DFT-PBEsol gives TiO2(B) (+0.5% strain applied along the [010] axis) (remark: without LO-TO splitting) a highest-frequency Γ mode without LO–TO splitting of 834 cm⁻¹. In experiments on TiO2 (C2/m), the highest zone-centre phonon is 857 cm⁻¹ (nanostructure, Raman spectroscopy). DFT-PBEsol predicts that Fe3CuNi2Ge2 (Fmmm) has a lowest zone-center optical phonon frequency (negative if imaginary) of 86.85 cm⁻¹.